{"compound": "Fr2TlScF6", "space_group": "Fm-3m", "method": "r²SCAN shifted to the HSE06 gap", "static refractive index n(0)": 1.65, "high-frequency dielectric constant": 2.72, "index of refraction at 589 nm": 1.67, "V-number": 47, "photon energy at which the direct absorption coefficient reaches 1 μm⁻¹ [eV]": 6.56, "calculated optical absorption onset relative to Eg [eV]": 0.30}
{"compound": "ordered NaInSe1.5S0.5", "space_group": "C2", "method": "r²SCAN+rVV10 shifted to the HSE06 gap", "static refractive index n(0)": 2.22, "high-frequency dielectric constant": 4.92, "index of refraction at 589 nm": 2.37, "static electronic birefringence": 0.088, "double refraction for 589 nm light": 0.073, "photon energy at which the direct absorption coefficient reaches 1 μm⁻¹ [eV]": 2.59}
{"compound": "sodium monogermanide (NaGe)", "space_group": "C2/c", "method": "r²SCAN shifted to the HSE06 gap", "static refractive index n(0)": 3.28, "high-frequency dielectric constant": 10.8, "index of refraction at 589 nm": 4.49, "static electronic birefringence": 0.162, "double refraction for 589 nm light": 0.929, "photon energy at which the direct absorption coefficient reaches 1 μm⁻¹ [eV]": 1.42}
{"compound": "CsNaBiF6", "space_group": "P-31c", "method": "r²SCAN shifted to the HSE06 gap", "static refractive index n(0)": 1.48, "high-frequency dielectric constant": 2.19, "index of refraction at 589 nm": 1.50, "static electronic birefringence": 0.008}
{"compound": "ordered Rb1.5Li1.5As", "space_group": "R-3m", "method": "r²SCAN+rVV10 shifted to the HSE06 gap", "static refractive index n(0)": 2.37, "high-frequency dielectric constant": 5.63, "index of refraction at 589 nm": 2.90, "static electronic birefringence": 0.025, "double refraction for 589 nm light": 0.084, "photon energy at which the direct absorption coefficient reaches 1 μm⁻¹ [eV]": 1.85}
{"compound": "PbPuTiO6", "space_group": "P-31c", "method": "r²SCAN shifted to the HSE06 gap", "static refractive index n(0)": 2.31, "high-frequency dielectric constant": 5.34, "index of refraction at 589 nm": 2.47, "static electronic birefringence": 0.249, "double refraction for 589 nm light": 0.341, "photon energy at which the direct absorption coefficient reaches 1 μm⁻¹ [eV]": 2.45}
{"compound": "Ca3TeSe2", "space_group": "P-3m1", "method": "r²SCAN+rVV10 shifted to the HSE06 gap", "static refractive index n(0)": 2.32, "high-frequency dielectric constant": 5.40, "index of refraction at 589 nm": 2.46, "static electronic birefringence": 0.002, "double refraction for 589 nm light": 0.003, "photon energy at which the direct absorption coefficient reaches 1 μm⁻¹ [eV]": 3.21}
{"compound": "C10H16N2S4", "space_group": "P-1", "method": "r²SCAN+rVV10 shifted to the HSE06 gap", "static refractive index n(0)": 1.85, "high-frequency dielectric constant": 3.42, "index of refraction at 589 nm": 1.90, "static electronic birefringence": 0.189, "double refraction for 589 nm light": 0.219, "V-number": 23}
{"compound": "Rb4Cd3Cl10", "space_group": "I4/mmm", "method": "r²SCAN+rVV10 shifted to the HSE06 gap", "static refractive index n(0)": 1.72, "high-frequency dielectric constant": 2.94, "index of refraction at 589 nm": 1.74, "static electronic birefringence": 0.003, "double refraction for 589 nm light": 0.003, "V-number": 35}
{"compound": "europium(II) thiosilicate (Eu2SiS4)", "space_group": "P21", "method": "r²SCAN shifted to the HSE06 gap", "static refractive index n(0)": 2.26, "high-frequency dielectric constant": 5.11, "index of refraction at 589 nm": 2.54, "static electronic birefringence": 0.117, "double refraction for 589 nm light": 0.296, "photon energy at which the direct absorption coefficient reaches 1 μm⁻¹ [eV]": 2.12}
{"compound": "CsTmZnTe3", "space_group": "Cmcm", "method": "r²SCAN+rVV10 shifted to the HSE06 gap", "static refractive index n(0)": 2.52, "high-frequency dielectric constant": 6.37, "index of refraction at 589 nm": 2.78, "static electronic birefringence": 0.170, "double refraction for 589 nm light": 0.288, "photon energy at which the direct absorption coefficient reaches 1 μm⁻¹ [eV]": 2.41}
{"compound": "KFeCr2O8", "space_group": "P-3", "method": "r²SCAN+U shifted to the HSE06 gap", "static refractive index n(0)": 2.12, "high-frequency dielectric constant": 4.49, "index of refraction at 589 nm": 2.24, "static electronic birefringence": 0.008, "double refraction for 589 nm light": 0.010, "V-number": 11}
{"compound": "ordered Ag2Se0.5S0.5", "space_group": "P4mm", "method": "r²SCAN shifted to the HSE06 gap", "static refractive index n(0)": 2.72, "high-frequency dielectric constant": 7.42, "index of refraction at 589 nm": 3.12, "static electronic birefringence": 0.185, "double refraction for 589 nm light": 0.395, "photon energy at which the direct absorption coefficient reaches 1 μm⁻¹ [eV]": 2.45}
{"compound": "zinc indium selenide (ZnIn2Se4)", "space_group": "P-42m", "method": "r²SCAN+rVV10 shifted to the HSE06 gap", "static refractive index n(0)": 2.60, "high-frequency dielectric constant": 6.78, "index of refraction at 589 nm": 2.93, "static electronic birefringence": 0.045, "double refraction for 589 nm light": 0.134, "photon energy at which the direct absorption coefficient reaches 1 μm⁻¹ [eV]": 1.90, "experiment": "ZnIn2Se4 (I-4): electronic permittivity 6.84 (film, nanostructure, transmittance and reflectance)"}
{"compound": "RbK2CaI5", "space_group": "Immm", "method": "r²SCAN+rVV10 shifted to the HSE06 gap", "static refractive index n(0)": 1.76, "high-frequency dielectric constant": 3.10, "index of refraction at 589 nm": 1.81, "static electronic birefringence": 0.011, "double refraction for 589 nm light": 0.013, "V-number": 24}
{"compound": "Cs2TlInF6", "space_group": "Fm-3m", "method": "r²SCAN shifted to the HSE06 gap", "static refractive index n(0)": 1.61, "high-frequency dielectric constant": 2.59, "index of refraction at 589 nm": 1.63, "V-number": 40, "photon energy at which the direct absorption coefficient reaches 1 μm⁻¹ [eV]": 5.84, "calculated optical absorption onset relative to Eg [eV]": 0.51}